Simulation summary

According to r²SCAN, tetragonal BaPdCu5P2 in P4/mmm has a wavelength of the dip in R(λ) of 410 nm and a reflectance R(λ_dip) of 37 %.
According to r²SCAN, Pd3Pb2Te2 in Pmmn has a mean Pd Bader volume of 19.1 Å^3, a mean Pb Bader volume of 25.8 Å^3 and a mean Te Bader volume of 31.2 Å^3.
At the HSE level, orthorhombic ordered YHf0.5Ti1.5Ir2 in C222 (under uniaxial strain of -0.8% in the [100] direction) shows a density of states within about 0.2 eV of the Fermi energy of 0.747 states/eV per atom, a strain energy of 0.664 meV atom⁻¹ and a tension-positive uniaxial stress of -1.235 GPa.
According to r²SCAN, triclinic Cu2AuF6 in P-1 has an energy above the convex hull of 139 meV atom⁻¹, a cohesive energy (E_coh) of 3.27 eV per atom, a density of 5.99 g/cm3 and a formation energy with SOC of -1.446 eV per atom.
According to r²SCAN, tetragonal CuNi4AlP in P4/mmm has a ρab (phonon-limited, 300 K) of 12.14 μΩ·cm, a phonon-induced electrical resistivity in the c direction at room temperature of 7.202 μΩ·cm, a λ of 0.205 and an electron mean free path at room temperature of 13.15 nm.
According to r²SCAN, Mg4RhPt2 in R-3m has a C_abs/V of a small sphere in water (400–700 nm) of 23 μm²/μm³ and a C_abs/V of a small sphere in water (700–1350 nm) of 4.8 μm²/μm³.
According to N12, calcium oxide ((111)-plane biaxial strain: +0.8%) has a volume of 14 Å³ per atom. In the lab, unstrained CaO (Fm-3m) shows a volume of 13.92 Å³/atom (300 K, diffraction).
According to r²SCAN + spin-orbit coupling, hexagonal ZnWN2 in P6_3mc (remark: The undoped crystal's own electrons and holes change the coefficient by 10 μV/K or more up to 10¹⁹ per cm³ at 300 K, up to 10²⁰ at 600 K and up to 10²⁰ at 900 K, and the second set's often at heavier doping and lower temperature too. Those values, of which some even have their sign reversed, hang on the overlap, and on giving electrons and holes the same relaxation time. r2SCAN can close a real gap. HSE06 gives these bands a gap of 0.35 eV) has an intrinsic S at room temperature of -62 μV K⁻¹, an intrinsic S at 600 K of -80 μV K⁻¹ and an intrinsic S at 900 K of -80 μV K⁻¹.
According to r²SCAN, hexagonal ordered Hf0.5Zr0.5As in P6_3mc has an electronic DOS at the Fermi energy of 0.32 per eV per atom.
According to r²SCAN+U, monoclinic BaMo2O2(P2O7)2 in P2_1/c has a mean Ba Bader volume of 24.4 Å^3, a mean Mo Bader volume of 9.7 Å^3, a mean P Bader volume of 2.8 Å^3 and a mean O Bader volume of 15.6 Å^3.
According to r²SCAN, glassy Zr0.55Zn0.4Co0.05 (remark: a learned potential made the glass) has a density of 6.97 g/cm3.
At the vdW-DF2 level, the (110) face of orthorhombic SnGe2Se2Te in Cmc2_1 (11.4 Å thick film) shows a theoretical lowest direct band-gap energy E_dir of 1.095 eV.
At the HSE level, trigonal RbSrNpBr6 in P-31c shows a theoretical electronic band gap of 3.8 eV.
At the r²SCAN+U level, manganese metagermanate ilmenite shows an average Mn vibrational frequency ωav of 192 1/cm, an average Ge vibrational frequency ωav of 281 1/cm and an average O vibrational frequency ωav of 476 1/cm.
At the r²SCAN+U level, wolframite nickel tungstate shows an energy above the convex hull of 0.0 meV atom⁻¹ and a density of 7.91 g/cm3.
According to r²SCAN+rVV10 with HSE06 band edges, a H interstitial defect (H(i)) in monoclinic ordered GeSe0.5S0.5 in P2_1/m has a ZPL energy for hole capture by the 0 charge state of 1.22 eV, a Franck-Condon shift dFC for capture of a hole by a center of charge 0 of 0.52 eV, an average vibrational quantum for hole capture by a center of charge 0 of 121 meV, a ΔEb (classical, nonradiative hole capture, q = 0) of 0.24 eV, an Eem (radiative h⁺ capture, initial charge 0) of 0.70 eV and a full width at half maximum of the emission band at room temperature for hole capture at charge 0 of 0.59 eV.
According to r²SCAN, monoclinic CuP2TeO8 in P2_1/m (remark: has imaginary modes; without LO-TO splitting) has a highest phonon wavenumber at q = 0 (without LO–TO splitting) of 1218 1/cm.
According to r²SCAN with HSE06 band edges, As replacing P (AsP) in tetragonal cadmium diphosphide in I4_122 (optimal growth conditions for forming the defect) has a formation energy in the 0 charge state with the Fermi level at the valence band maximum of 0.11 eV.
At the r²SCAN+rVV10 level, In0.59Hf0.3Sn0.11O1.705 glass (remark: a learned potential made the glass) shows a k_min(300 K) in the Cahill-Pohl model of 0.87 W/m·K, a high-temperature amorphous limit of thermal conductivity (Cahill–Pohl) of 0.96 W/m·K, a vL of 4.74 km s⁻¹ and a shear wave velocity of 2.39 km s⁻¹.
At the r²SCAN shifted to the HSE06 gap level, Y2Ge2O7 in P-1 shows a long-wavelength index of refraction of 1.84, an ε∞ of 3.37, a n(589 nm) of 1.86, a long-wavelength Δn of 0.023, a birefringence value (Δn) at λ = 589 nm of 0.024 and an Abbe number Vd of 50. As measured, Y2Ge2O7 (P41212) has a refractive index of 1.84.
At the r²SCAN+rVV10 level, rhombohedral In3Se4 in R-3m shows a reflectance at a wavelength of 450 nm of 34 %, a reflectance at a wavelength of 550 nm of 29 %, a reflectance at a wavelength of 633 nm of 25 % and a reflectance at a wavelength of 650 nm of 26 %.
According to HSE, Ti on Hf's site next to interstitial H in HfZrO4 in Pc (an ordered alloy) has an ε(−2/−3) − Ev of 5.11 eV and an Ec − ε(−2/−3) of 0.47 eV.
According to r²SCAN+rVV10, RbNaBr2 in R-3m has an energy above the convex hull of 29 meV atom⁻¹, a cohesive energy (E_coh) of 3.10 eV per atom and a density of 3.45 g/cm3.
According to r²SCAN, trigonal NaLiTcF6 in P-31c has a nearest-neighbour bond length d(Tc–F) of 1.94 Å, a nearest-neighbour bond length d(Li–F) of 2.03 Å and a nearest-neighbour bond length d(Na–F) of 2.30 Å.
According to r²SCAN+U+rVV10, orthorhombic MnInO(AsO4) in Pnma has a maximum local magnetic moment of 4.24 μ_B, a volume magnetization μ0M of 0.00 T and an energetic preference for ferromagnetism over the lowest-lying alternative ordering of -9 meV per magnetic atom.
According to r²SCAN+U, tetragonal FeSnSbO6 in P4_2nm has a ΔEf of -1.8 eV per atom.
According to r²SCAN, orthorhombic Y2Ni4Al3 in Cmce has an avg. Bader charge (Y) of 1.60 e, an avg. Bader charge (Ni) of -1.71 e and an avg. Bader charge (Al) of 1.21 e.
According to HSE, LiScF4 in I41/a has a theoretical electronic band gap of 8.8 eV.
According to r²SCAN + spin-orbit coupling, hole-type charge carriers in orthorhombic BaYAgS3 in Cmcm has a max. power factor/τ (Seebeck magnitude ≥ 100 μV/K, T = 300 K) of 8.4 ×10¹⁰ W/(m K² s).
According to HSE06 with spin-orbit coupling, KZnP in P63/mmc has a minimum direct gap minus fundamental gap from HSE06 with spin-orbit coupling of 0.00 eV and a SOC-induced band gap narrowing (HSE06) of 0.02 eV.
At the r²SCAN+rVV10 level, monoclinic PbSnSe2 in P2_1/c (temperature: 300) shows a largest eigenvalue of κ_lat (r2SCAN, phonon BTE, T = 300 K) of 1.40 W/m·K, a lattice contribution to the thermal conductivity at room temperature (directional average, single isotope per element, r2SCAN + BTE) of 1.03 W/m·K, a r2SCAN BTE 4ph share of heat-carrying phonon scattering at room temperature of 11.0 %, a phonon mean free path at which the normalized cumulative κL reaches 0.5 (BTE with r2SCAN, T = 300 K) of 11.5 nm, a BTE-calculated LTC along the a axis at room temperature using r2SCAN of 1.15 W/m·K and a phonon thermal conductivity along b at room temperature from r²SCAN Boltzmann transport calculations of 0.59 W/m·K.
At the r²SCAN level, orthorhombic SrIn6Sn5 in Immm shows a perceptual lightness L* of 92, a CIE 1976 a* coordinate of -1, a b* of -1 and a C* of 1.